DFT results

crystal, space group, system, functional, remark, result, measured
zincblende BN, F-43m, "V_N-mediated F_N diffusion, +3 charge state", HSE, "The guest and the vacancy have formal charges of one sign, so they may repel, and be kept together only by the definition", three-dimensional migration energy 6.06 eV; highest TS energy among impurity hops 4.44 eV, -
RbK2InCl4 (rubidium potassium indium chloride), P2/m, -, PET-OMat-S (machine-learned potential), -, VRH shear modulus G 8.29 GPa; Young's modulus E in the Hill approximation 21.39 GPa; polycrystalline Poisson's ratio ν (Hill average) 0.291; longitudinal wave velocity of the polycrystalline aggregate 3.312 km s⁻¹; isotropic aggregate VS 1.800 km s⁻¹; Debye temperature ΘD from the average sound velocity 184.3 K, -
TlSc3N2 (thallium scandium nitride), P63/mmc, -, r²SCAN, -, L* value 76; CIE 1976 a* coordinate -4; colour coordinate b* 20; chroma C* 21, -
Sc6SbO12, R-3, -, r²SCAN, without LO-TO splitting, highest-frequency Γ mode without LO–TO splitting 730 cm⁻¹, -
YIr3P, I4mm, -, r²SCAN, -, L* value 78; CIE 1976 a* coordinate 4; colour coordinate b* 1; chroma C* 4, -
TiVSnC (titanium vanadium tin carbide), P-3m1, -, "the Boltzmann equation for a metal (r²SCAN, scaled by Ziman's formula, with PBEsol's spin-orbit correction)", -, phonon contribution to the resistivity at 77 K from Ziman's formula with the r2SCAN functional and any spin-orbit coupling (SOC) correction 2.23 μΩ·cm, -
KCaSbI6, P312, -, r²SCAN shifted to the HSE06 gap+SOC, -, n(E ⊥ c) at 589 nm 2.44; index of refraction along c at a wavelength of 589 nm 2.40, -
calcite-type ScBO3, -, -, HSE, -, mean atomic volume 10.0 Å3/atom, volume = 9.93 Å³/atom (diffraction)
Ni-Zn compound Ni8Zn, I4/mmm, -, r²SCAN, -, magnetic moment per atom 0.51 μB per atom, -
Zr-Nb-Al compound ZrNbAl2, Pnma, -, r²SCAN, -, ρ × λ (worst axis) 40.0 ×10⁻¹⁶ Ω m², -
ScTaS4 (scandium tantalum sulfide), P2/m, -, r²SCAN+SOC, -, r2SCAN band gap with spin-orbit coupling 0.29 eV, -
Ac2Cu2O5, C2/m, -, HSE, -, computed minimum direct band gap 3.10 eV; computed electronic band gap Eg with SOC included 2.80 eV, -
ZnFe2(SeO3)4, Pc, -, r²SCAN+U, -, "electron density-of-states effective mass 19 m₀; effective conduction band density of states (300 K) 2.1e+21 cm^-3; CB1–CB2 separation within the CBM spin channel 0.00 eV; valence-band hole effective mass 6.2 m₀; m*_DOS,h 6.7 m₀; 300 K effective density of valence-band states NV 4.3e+20 cm^-3", -
NiScF6 (nickel scandium fluoride), R-3, absolute temperature 600 K, r²SCAN+U, -, Λ_median of heat-carrying phonons 4.7 nm; median speed of heat-carrying phonons 3.1 km s⁻¹; κ-weighted median phonon relaxation time 1.5 ps, -
CaPbIn2O6 (calcium lead indium oxide), R3, -, r²SCAN, -, mean atomic volume 13.5 Å3/atom, -
LuH2Se2Cl, P21/m, -, MACE-MPA-0 (machine-learned potential), -, frequency of the lowest Γ-point optical mode (negative values denote imaginary frequencies) 39.50 cm⁻¹, -
CaB2C2, I4/mcm, silicon dopant on a boron site, DD-RSH-CAM, -, charge-state transition level (+/0) referenced to the VBM 0.91 eV; charge-state transition level (+/0) under the CBM 0.03 eV, -
ordered LiMg0.5Zn0.5H3, R3, P = 6 GPa, GGA-PBEsol, -, frequency of the lowest Γ-point optical mode (negative values denote imaginary frequencies) 152.2 cm⁻¹; mean electronic dielectric constant ε∞ 5.288; isotropically averaged refractive index n(λ → ∞) 2.300; optical birefringence (extraordinary minus ordinary) 0.036, -
Fe-Pd-Ni compound Fe2PdNi5, Pbam, -, GGA-PBEsol, -, computed band-gap energy 0.00 eV, -
Hf-Pt-Al compound Hf2PtAl2, P4/mbm, "zinc dopant on an aluminum site, sublattice concentration 1/16", optB88-vdW, -, density of electronic states g(E) within roughly 0.4 eV on either side of the Fermi level 0.432 states/eV per atom, -
Mg-V-Ir compound Mg3VIr4, P4/mmm, -, r²SCAN, -, mean atomic volume 14.4 Å3/atom, -
Ti-V-Zn compound Ti3VZn4, Pmmm, -, r²SCAN, -, 3d-projected electron count per Ti site in the occupied bands 3.2; Ti 3d-band center vs. EF (occupied states) -1.47 eV; 3d-projected electron count per V site in the occupied bands 4.1; V 3d-band center vs. EF (occupied states) -1.56 eV; 3d-projected electron count per Zn site in the occupied bands 9.9; Zn 3d-band center vs. EF (occupied states) -7.24 eV, -
Sc3In4Si2 (scandium indium silicide), P-62m, -, vdW-DF-cx, -, mean atomic volume 21.0 Å3/atom, -
Ba2PdHfO6 (barium palladium hafnium oxide), Fm-3m, -, r²SCAN+SOC, "The undoped crystal's own electrons and holes change the coefficient by 10 μV/K or more up to 10¹⁸ per cm³ at 900 K, and the second set's often at heavier doping and lower temperature too. Those values hang on the gap, and on giving electrons and holes the same relaxation time. r2SCAN usually makes a gap too narrow. HSE06 gives these bands a gap of 2.85 eV", undoped Seebeck coefficient α at 900 K (scattering rate ∝ DOS) -834 uV/K, -
ThP2, Pnma, -, r²SCAN, "metallic, and in good metals electrons carry most of the heat", Pugh's ductility index (B/G) 1.76; vl 4.96 km s⁻¹; transverse sound velocity 2.82 km s⁻¹; Debye velocity 3.13 km s⁻¹; Debye temperature (ΘD) 333 K; minimum lattice thermal conductivity κ_min 0.75 W m-1 K-1, -
stannite Ag2ZnSnTe4, -, -, r²SCAN+rVV10, "may be too low, without LO-TO splitting", phonon cutoff frequency 200 cm⁻¹, -
La-Ag-Ga-Al compound La2AgGa3Al4, P-4m2, -, r²SCAN, -, bulk modulus B0 79 GPa, -
Rb2BaInSb2 (rubidium barium indium antimonide), Pmc21, -, r²SCAN+rVV10, -, mean Rb Bader volume 31.8 Å3; mean Ba Bader volume 30.8 Å3; mean In Bader volume 33.1 Å3; mean Sb Bader volume 53.4 Å3, -
Rb2Zr(IO3)6, R-3, absolute temperature 600 K, r²SCAN, -, lattice contribution to the thermal conductivity 0.84 W m-1 K-1; kL (no isotope scattering) 0.84 W m-1 K-1; phonon thermal conductivity κph in grains of size 100 nm 0.80 W m-1 K-1; thermal diffusivity α (lattice only) 0.36 mm²/s; isochoric heat capacity Cv 2.29 MJ/(m³ K); heat-capacity-weighted phonon–phonon linewidth in per cent of frequency 7.7, -
Zr2PdPt, Amm2, -, r²SCAN, -, interband ε2 at 0.5 eV 61; interband ε2 at 0.75 eV 54; interband ε2 at 1 eV 41; interband ε2 at 1.25 eV 34; interband ε2 at 1.5 eV 28; interband ε2 at 2 eV 18, -
Hf-Cu-In compound HfCu2In, Fm-3m, "(110) face, 8.9-Å-thick slab", HSE, -, computed band-gap energy 0.00 eV, -
K3EuSi3O8(OH)2, Pnma, -, r²SCAN, -, shear modulus 27.4 GPa; Young modulus 69.6 GPa; Poisson ratio 0.27; volumetric mass density 3.21 g/cm³; bulk modulus 47.8 GPa; universal elastic anisotropy index 0.62, -